Computed values

Ba2Mn2O5 in C2 by HSE06 → E_f -2.33 eV/atom
amorphous HfO2, Fe on Hf's site, mean over sites by HSE06 (remark: this method missed its lab check; a learned potential made the glass) → vertical defect level above Ev, charge state +1 to 0 3.40 eV, vertical trap depth below the conduction band edge for q = +1 → 0 2.21 eV, vertical defect level above Ev, charge state 0 to -1 2.84 eV, vertical trap depth below the conduction band edge for q = 0 → -1 2.78 eV, vertical defect level above Ev, charge state -1 to 0 0.16 eV, vertical trap depth below the conduction band edge for q = -1 → 0 5.46 eV
BaHfSe3 in Cmcm by r2SCAN+rVV10 → DOS effective mass md* of the conduction band 0.75 m_0, effective density of states for electrons at T = 300 K 1.6e+19 per cm³, energy separation between the two lowest conduction bands 0.39 eV, hole eff. mass 0.74 m_0, m*_DOS,h 2.5 m_0, 300 K effective density of valence-band states NV 9.7e+19 per cm³
tetragonal Ba2NpS6 in P4_2/nmc by HSE06 → calculated minimum direct band gap 2.26 eV
Y5ScZn6 in Cmmm by r2SCAN → 4d-projected local density of states at the Fermi level per eV per yttrium atom 1.33, 3d-projected local density of states at the Fermi level per eV per scandium atom 1.49, 3d-projected local density of states at the Fermi level per eV per zinc atom 0.022
orthorhombic Hf3B4 in Immm by r2SCAN → Drude plasma energy 4.4 eV, root mean square electron velocity on the Fermi surface 0.61 ×10⁶ m/s, ω_log 31 meV, ħω̄_2 46 meV, λ⟨ω²⟩ 530 meV², energy below which phonons contribute 50% of the EPC constant λ 21 meV
tetragonal RhSnIrO6 in P4_2nm by r2SCAN → mean atomic volume 11.1 Å3/atom
triclinic C11H17Br2N3Zn in P-1 by r2SCAN+rVV10 shifted to the HSE06 gap → direct-transition absorption onset at α = 1 × 10⁴ cm⁻¹ 3.78 eV, calculated E_onset − Eg 0.25 eV, direct-transition absorption onset at α = 10 × 10⁴ cm⁻¹ 3.99 eV, direct-transition absorption coefficient α(589 nm) 0.00 per μm, ideal solar cell efficiency for a 0.5 μm thick absorber with direct absorption only 0.6 %
rhombohedral Hg2Mg3Te5 in R3m by WC → calculated minimum direct band gap 0.680 eV
NbIr(101)/titanium dioxide (100) [P4_2/mnm] junction by r2SCAN+rVV10 → shortest nearest-neighbour distance across the interface 1.93 Å, interface dipole potential -1.33 eV
monoclinic Cs2HgSnI4 in C2/m by r2SCAN+rVV10 → principal EFG component Vzz at the Cs site 2.62 ×10²¹ V/m², ηQ(Cs) 0.63, Cs NQCC (absolute value) 0.217 MHz, maximum cesium nuclear quadrupole resonance (NQR) frequency 0.045 MHz, principal EFG component Vzz at the Sn site -4.74 ×10²¹ V/m², ηQ(Sn) 0.54
tetragonal Nb8Ir in I4/mmm by r2SCAN → E_f -0.20 eV/atom
Ag3(AsF6)F2 in C222 by r2SCAN+rVV10 → calculated electronic band gap 1.69 eV
tetragonal Mo9NiSi6 in I-42m, (210)-oriented surface, non-spin-polarized by r2SCAN → E_surf 2.52 J/m^2
La3CoSi3 in C2/m by r2SCAN → shortest Co–Si bond length 2.33 Å, shortest Si–Si distance 2.48 Å, shortest La–Si bond length 2.99 Å
monoclinic K2MnCrN4 in C2 by HSE06 → calculated electronic band gap 0.00 eV
triclinic NiMn3Sn2(PO4)6 in P1 by r2SCAN+U shifted to the HSE06 gap → calculated E_onset − Eg 0.04 eV, direct-transition absorption onset at α = 10 × 10⁴ cm⁻¹ 1.78 eV, ideal solar cell efficiency for a 0.5 μm thick absorber with direct absorption only 22.5 %
tetragonal Ba2YPt4Sn3 in P-4m2 by r2SCAN → Sn 5s orbital occupancy per atom 1.5, barycentre of the filled part of the Sn 5s band referenced to the Fermi energy -7.68 eV, Sn 5p orbital occupancy per atom 3.0, barycentre of the filled part of the Sn 5p band referenced to the Fermi energy -3.02 eV
tetragonal Mg2Au6Zn in P4_2/mnm by r2SCAN → imaginary part of the dielectric constant due to interband transitions at 3 eV 5.6, imaginary part of the dielectric constant due to interband transitions at 5 eV 4.5
MgZn2-type ScTc2 by r2SCAN → shortest Tc–Tc distance 2.52 Å, shortest Sc–Tc bond length 3.05 Å
tetragonal zirconium silicon sulfide in P4/nmm by r2SCAN → plasma frequency along the a axis 3.0 eV, ħω_p,c 1.1 eV; vs experiment: plasma energy = 2.98 eV (in the basal plane, 300 K, Drude fit to infrared conductivity), plasma energy = 1.08 eV (along c, by polarised reflectivity)
tetragonal Ta5Mo4Cr in P4/mmm by r2SCAN → Ta 5d orbital occupancy per atom 3.9, barycentre of the filled part of the Ta 5d band referenced to the Fermi energy -2.09 eV, Mo 4d orbital occupancy per atom 5.3, barycentre of the filled part of the Mo 4d band referenced to the Fermi energy -2.02 eV, Cr 3d orbital occupancy per atom 5.2, barycentre of the filled part of the Cr 3d band referenced to the Fermi energy -1.49 eV
CaMgPt2Ga4 in Amm2 by r2SCAN → 3d-projected local density of states at the Fermi level per eV per calcium atom 0.27, 5d-projected local density of states at the Fermi level per eV per platinum atom 0.19, 4s-projected local density of states at the Fermi level per eV per gallium atom 0.051, 4p-projected local density of states at the Fermi level per eV per gallium atom 0.36
orthorhombic Co2Pt in Immm by r2SCAN → unscreened Drude plasma frequency ħω_p 6.61 eV, minimum unscreened plasma energy over polarizations 6.20 eV, localized surface plasmon resonance quality factor −ε1/ε2 at 633 nm 0.36, fraction of incident sunlight absorbed by an opaque specimen 29 %, visible light transmission (VLT) through a 10 nm film 17 %, width of the hyperbolic region 0.00 eV